Simulation summary

crystal, space group, method, result, expt.
rhombohedral ordered Cd0.25Zn0.75O, R3m, mBJ, calculated minimum direct energy gap 1.706 eV, "Cd0.25Zn0.75O (alloy, P63mc): band gap 2.46 eV (film, near-band-edge luminescence)"
Sr3TaN3, P63/m, HSE, calculated bandgap 1.5 eV, -
BiIrTe, P21/c, r²SCAN+rVV10, formation energy -0.3 eV atom⁻¹, -
quaternary Heusler MnFeCoGa, F-43m, PBEsol+SOC, D(E) averaged from about 0.2 eV below to about 0.2 eV above EF 1.090 states/eV per atom; maximum local spin moment 2.700 μ_B; maximum on-site orbital magnetic moment (absolute value) 0.044 μ_B, -